formula, symmetry, case, experimental value, theory, remark, result
MoVP, P-62m, -, -, GGA-PBEsol, -, lowest optical phonon at the zone centre (negative if imaginary) -129.3 cm⁻¹
IrNi5, Cmmm, -, -, SevenNet-l3i5 (machine-learned potential), -, lowest optical phonon at the zone centre (negative if imaginary) 130.7 cm⁻¹
monoclinic KPS, #11, -, -, SevenNet-0 (machine-learned potential), -, lowest optical phonon at the zone centre (negative if imaginary) 58.02 cm⁻¹
cubic PdScAs, #216, -, -, GGA-PBEsol, -, lowest optical phonon at the zone centre (negative if imaginary) 182.5 cm⁻¹; birefringence (extraordinary less ordinary index) 0.000
Zr2VB4, Immm, +2.4% biaxial strain in the (001) plane, -, r²SCAN, -, lowest optical phonon at the zone centre (negative if imaginary) 174.3 cm⁻¹
trigonal Ti₃NbSb₂P₂, #156, -1.5% [0001] uniaxial strain, -, PET-OMat-S (machine-learned potential), -, lowest optical phonon at the zone centre (negative if imaginary) 94.76 cm⁻¹
monoclinic Sc₃AsS₂Se₄, #8, "+2.25% strain along the [010] axis, no transverse cell relaxation", -, r2SCAN+D3(BJ), -, lowest optical phonon at the zone centre (negative if imaginary) 60.24 cm⁻¹
trigonal SnHfSSe₃, #156, at p = 1.5 GPa, -, r2SCAN+rVV10, -, lowest optical phonon at the zone centre (negative if imaginary) 25.87 cm⁻¹
trigonal Cu₈Ru₃Ni, #164, -, -, PET-OMat-S (machine-learned potential), -, lowest optical phonon at the zone centre (negative if imaginary) 88.52 cm⁻¹
monoclinic BiInSe, #11, -, -, LDA, -, lowest optical phonon at the zone centre (negative if imaginary) 31.09 cm⁻¹
hexagonal Au₂Lu, #191, +3.6% [0001] uniaxial strain, -, r²SCAN, -, lowest optical phonon at the zone centre (negative if imaginary) 42.14 cm⁻¹
rhombohedral Pb₄SSe₂Te, #160, -, -, SevenNet-0 (machine-learned potential), -, lowest optical phonon at the zone centre (negative if imaginary) 28.38 cm⁻¹
rhombohedral Al₂AsBi, #160, -, -, GGA-PBEsol, -, lowest optical phonon at the zone centre (negative if imaginary) 28.05 cm⁻¹; mean lattice thermal conductivity at 300 K 9.594 W/(m K); lattice thermal conductivity across the c axis at 300 K 11.88 W/(m K); mean lattice thermal conductivity at 300 K with a single isotope of each element 9.594 W/(m K)
tetragonal Sn₂GaAg, #123, -, -, PET-OMat-S (machine-learned potential), -, lowest optical phonon at the zone centre (negative if imaginary) 35.96 cm⁻¹
VIrSn, F-43m, -, -, GGA-PBEsol, -, lowest optical phonon at the zone centre (negative if imaginary) 196.7 cm⁻¹; birefringence (extraordinary less ordinary index) 0.000
tetragonal Al₂Mg₆Sr, #123, -, -, PET-OMat-S (machine-learned potential), -, lowest optical phonon at the zone centre (negative if imaginary) 96.84 cm⁻¹
tetragonal PtIrTi₄, #123, -, -, HISS, -, lowest optical phonon at the zone centre (negative if imaginary) 91.14 cm⁻¹
monoclinic Nb₂Ba₂O₇, #12, -3% [010] uniaxial strain, -, GGA-PBEsol, -, lowest optical phonon at the zone centre (negative if imaginary) 59.17 cm⁻¹; mean electronic relative permittivity 3.365; long-wavelength refractive index (mean over directions) 1.834
HfPdAl2, P4/mmm, -, -, r²SCAN, -, lowest optical phonon at the zone centre (negative if imaginary) 113.1 cm⁻¹; resistivity from phonons at 300 K (in the basal plane) 12.17 μΩ cm; resistivity from phonons at 300 K (along c) 13.94 μΩ cm; electron-phonon coupling constant λ 0.318; electrons' mean free path at 300 K 10.12 nm
cubic Si₄C₃Ge, #215, at p = 1.5 GPa, -, r²SCAN, "metallic, and in good metals electrons carry most of the heat; the lattice part leaves out scattering by electrons, so may be too high", lowest optical phonon at the zone centre (negative if imaginary) 215.1 cm⁻¹; mean lattice thermal conductivity at 300 K 72.48 W/(m K); mean lattice thermal conductivity at 300 K with a single isotope of each element 85.04 W/(m K)
rock-salt silver chloride, #225, -0.8% [111] uniaxial strain, "unstrained AgCl (Fm-3m): electronic permittivity = 4; unstrained AgCl (chlorargyrite, Fm-3m): refractive index = 2.07 (at 589 nm, cubic)", GGA-PBEsol, -, lowest optical phonon at the zone centre (negative if imaginary) 113.8 cm⁻¹; mean electronic relative permittivity 5.526; long-wavelength refractive index (mean over directions) 2.351; birefringence (extraordinary less ordinary index) -0.010
Pb2TiNbO6, P4/mmm, -1% biaxial strain in the (001) plane, -, CHGNet 0.3.0 (machine-learned potential), -, lowest optical phonon at the zone centre (negative if imaginary) -162.3 cm⁻¹
tetragonal CoRuBaAs₂, #119, -, -, GGA-PBEsol, -, lowest optical phonon at the zone centre (negative if imaginary) 88.71 cm⁻¹; resistivity from phonons at 300 K (in the basal plane) 33.85 μΩ cm; resistivity from phonons at 300 K (along c) 57.81 μΩ cm; electron-phonon coupling constant λ 0.344; electrons' mean free path at 300 K 5.223 nm
K2ZnS2, Ibam, -, -, PET-OMAD-S (machine-learned potential), -, lowest optical phonon at the zone centre (negative if imaginary) 85.27 cm⁻¹
orthorhombic Zn₂Hg₂MgTe₅, #44, -, -, SevenNet-0+D3(BJ) (machine-learned potential), -, lowest optical phonon at the zone centre (negative if imaginary) 11.30 cm⁻¹
orthorhombic BiSbIn₂O₆, #31, "+2% strain along the [001] axis, no transverse cell relaxation", -, GGA-PBEsol, -, lowest optical phonon at the zone centre (negative if imaginary) 66.20 cm⁻¹; mean electronic relative permittivity 6.387; long-wavelength refractive index (mean over directions) 2.527
hexagonal VC₂, #191, lattice fixed to that of VB₂, -, r²SCAN, -, lowest optical phonon at the zone centre (negative if imaginary) -519.9 cm⁻¹
trigonal Ga₃InTe₃Se, #156, "(0001) biaxial strain, ε = -1.5%", -, rVV10, -, lowest optical phonon at the zone centre (negative if imaginary) 16.58 cm⁻¹
tetragonal PdRh₂Ti₃, #123, -, -, GGA-PBEsol, -, lowest optical phonon at the zone centre (negative if imaginary) 76.41 cm⁻¹
orthorhombic NiHf₂Si₂, #71, lattice fixed to that of Hf₂PdSi₂, -, r²SCAN, -, lowest optical phonon at the zone centre (negative if imaginary) 113.8 cm⁻¹
tetragonal GaKTe₂, #140, -, -, HISS, -, lowest optical phonon at the zone centre (negative if imaginary) 61.04 cm⁻¹
tetragonal AlGaSrS₄, #125, -, -, PET-OMat-S (machine-learned potential), -, lowest optical phonon at the zone centre (negative if imaginary) 55.23 cm⁻¹